DFT results

r2SCAN with HSE06 band edges gives the point defect C_i in 21R-silicon carbide (R3m) (at the allowed chemical potentials that minimize its formation energy) a formation energy with Fermi level at valence band top (charge +2) of 4.04 eV, a formation energy with Fermi level at valence band top (charge +1) of 4.83 eV, a formation energy with Fermi level at valence band top (charge 0) of 6.43 eV, a formation energy with Fermi level at valence band top (charge -1) of 9.26 eV and a formation energy with Fermi level at valence band top (charge -2) of 12.40 eV.
r2SCAN meta-GGA gives CrZn5 (Cmmm) a volume of 14 Å³ per atom.
r2SCAN+rVV10 shifted to the HSE06 gap gives CuPrSrTe3 (Cmcm) a refractive index at 589 nm (along a) of 3.33, a refractive index at 589 nm (along b) of 3.24 and a refractive index at 589 nm (along c) of 3.42.
r2SCAN meta-GGA gives FeSi-type GaPd a highest mode slope of 2.8 cm-1/GPa, a highest mode Gruneisen parameter of 1.80, a least Gruneisen parameter of modes from 50 cm-1 of 1.56 and a bulk modulus of 147 GPa.
r2SCAN+D3 gives Cr2Sr3O8 (R-3m) a formation energy of -2.7 eV per atom.
GW (G0W0 from r2SCAN) predicts that TaSr3LiO6 (R-3c) has a calculated least direct gap of 6.12 eV, a quasiparticle weight at valence top of 0.77, a quasiparticle weight at conduction bottom of 0.83, a calculated band gap with spin-orbit coupling of 6.11 eV and a calculated least direct gap with spin-orbit coupling of 6.11 eV.
r2SCAN + spin-orbit coupling predicts that holes in BaCa2Te3 (P-3m1) has a highest power factor over relaxation time (300 K) of 4.9 ×10¹⁰ W/(m K² s), a highest power factor over relaxation time (600 K) of 13 ×10¹⁰ W/(m K² s) and a highest power factor over relaxation time (900 K) of 20 ×10¹⁰ W/(m K² s).
HSE06 hybrid DFT gives NaCl·2H2O (P21/c) an electronic permittivity of 2.17, a refractive index of 1.47, a birefringence of 0.012, a reflectance below the gap of 0.037 and an electronic polarisability of 6.14 Å³ per formula unit.
r2SCAN meta-GGA gives CoTbSi3 (I4mm) a formation energy of -0.6 eV per atom.
r2SCAN+rVV10 gives Bi(0001) on top of BeO(10-10) a shortest distance across of 3.15 Å and an interface dipole of 0.19 eV.
r2SCAN meta-GGA predicts that Ag2YF6 (C2/m) has a Curie Weiss temperature of 326 K.
r2SCAN's bands fitted to HSE06's (with spin-orbit coupling) gives beta-calcium nitride a band gap of the bands used, in HSE06 with spin-orbit coupling of 1.72 eV.
r2SCAN meta-GGA gives GaCuTi6 (P4/mmm) a largest atomic moment of 0.79 μB, a magnetisation of 0.01 T, a size of the spin polarisation at Fermi level of 2 % and a lead of parallel spins over the best other order of -15 meV per magnetic atom.
PET-OMat-S (machine-learned potential) predicts that PdTaS2 (P-6m2) has a formation energy of -0.8 eV per atom.
DFT (PBEsol) predicts that C38-type manganese aluminum germanide (under biaxial strain of -2% in the (110) plane) has a volume of 14 Å³ per atom. Experimentally, unstrained MnAlGe (P4/nmm) has a volume of 15.15 Å³/atom (diffraction).
r2SCAN+rVV10 predicts that MnGdCsSe3 (Cmcm) (300 K) has a median speed (heat carriers along the worst direction) of 1.0 km/s and a median lifetime (heat carriers along the worst direction) of 18 ps.